{"formula": "Ba2NBr", "sg": "R3m, rhombohedral", "xc": "r2SCAN+rVV10", "splitting of the top two valence bands [eV]": 0.08}
{"formula": "Ag2GeS3", "sg": "Imm2, orthorhombic", "xc": "r2SCAN + spin-orbit coupling", "remark": "The undoped crystal's own electrons and holes change the coefficient by 10 μV/K or more up to 10¹⁹ per cm³ at 300 K, up to 10²⁰ at 600 K and up to 10²⁰ at 900 K, and the second set's often at heavier doping and lower temperature too. Those values, of which some even have their sign reversed, hang on the gap, and on giving electrons and holes the same relaxation time. r2SCAN usually makes a gap too narrow. HSE06 gives these bands a gap of 0.80 eV", "thermoelectric power of the undoped crystal parallel to the a axis at 300 K [μV/K]": -158, "thermoelectric power of the undoped crystal parallel to the a axis at 600 K [μV/K]": -91, "thermoelectric power of the undoped crystal parallel to the a axis at 900 K [μV/K]": -117, "intrinsic Seebeck coefficient along the b axis at 300 K [μV/K]": -254, "intrinsic Seebeck coefficient along the b axis at 600 K [μV/K]": -153, "intrinsic Seebeck coefficient along the b axis at 900 K [μV/K]": -111}
{"formula": "thallium indium disulfide-III", "xc": "DFT-r2SCAN", "ρ_calc [g/cc]": 6.59, "E_hull (compound itself excluded from the hull) [meV atom⁻¹]": -21, "energy of cohesion [eV atom⁻¹]": 3.30}
{"formula": "YInSe3", "sg": "R3m", "xc": "r2SCAN+rVV10", "average atomic basin volume of yttrium from Bader analysis [Å^3]": 15.2, "average atomic basin volume of indium from Bader analysis [Å^3]": 21.1, "average atomic basin volume of selenium from Bader analysis [Å^3]": 35.9}
{"formula": "potassium tin vanadium telluride KSnVTe4", "sg": "Pm, monoclinic", "xc": "r2SCAN+rVV10", "electron band mass [m₀]": 1.70}
{"formula": "Hf-Nb-Pt compound HfNbPt4", "sg": "C2/m, monoclinic", "xc": "DFT-r2SCAN", "bulk resistivity times mean free path along the axis where the product is largest [×10⁻¹⁶ Ω m²]": 23.9}
{"formula": "dysprosium oxysulfate", "sg": "C2/c, monoclinic", "case": "at T = 600 K", "xc": "DFT-r2SCAN", "cubic-to-harmonic force ratio in percent at classical thermal displacements": 18, "percent 4-phonon contribution to τ⁻¹ of heat-carrying phonons": 16, "off-diagonal contribution to lattice thermal conductivity in percent": 20}
{"formula": "tin selenide", "sg": "P2_1/m, monoclinic", "xc": "DFT-HSE06", "remark": "doubtful: it includes the strain energy of another functional's geometry", "E_form [eV atom⁻¹]": -0.42, "experimental value": "SnSe (Pnma): formation enthalpy = -91 kJ/mol (298 K, thermochemical tables)"}
{"formula": "Mg3Ir3Ga2B", "sg": "P-62m", "xc": "DFT-r2SCAN", "2p orbital population per B atom (occupied states)": 2.7, "occupied B 2p band centre relative to EF [eV]": -5.05}
{"formula": "Ti-Pd-Cu compound Ti2PdCu3", "sg": "C2/c, monoclinic", "xc": "DFT-r2SCAN", "E_form [eV atom⁻¹]": -0.21}
{"formula": "C7H9NO2S", "sg": "P1, triclinic", "xc": "HSE06+D3", "remark": "doubtful", "harmonic mean of the directional hole effective masses [m₀]": 4.248}
{"formula": "Ru3In2Sn5", "sg": "I-43m", "case": "no spin", "xc": "DFT-r2SCAN", "E_form [eV atom⁻¹]": -0.10}
{"formula": "Cu2Sb-type MnAlGe", "sg": "P4/nmm", "case": "(101) surface, ending in Al over Mn", "xc": "DFT-r2SCAN", "Δz of surface Al (positive away from the slab center) [Å]": -0.27}
{"formula": "HfSn4SSe9", "case": "As-on-Se substitution (site 2 of 9) in a sheet, 1/18 substitution", "xc": "AM05", "remark": "doubtful: it includes the strain energy of another functional's geometry", "ΔE_sub [eV]": 2.09}
{"formula": "francium sodium bromide FrNaBr2", "sg": "P4/nmm, tetragonal", "xc": "r2SCAN+rVV10", "energy above the hull (EAH) [meV atom⁻¹]": 47, "ρ_calc [g/cc]": 4.45, "energy of formation including the spin-orbit interaction [eV atom⁻¹]": -1.847}
{"formula": "Ba4B2ON4", "sg": "Cmce", "case": "(100) surface, ending in Ba over BN2, from the bulk band edges", "xc": "DFT-HSE06", "surface IP [eV]": 3.51}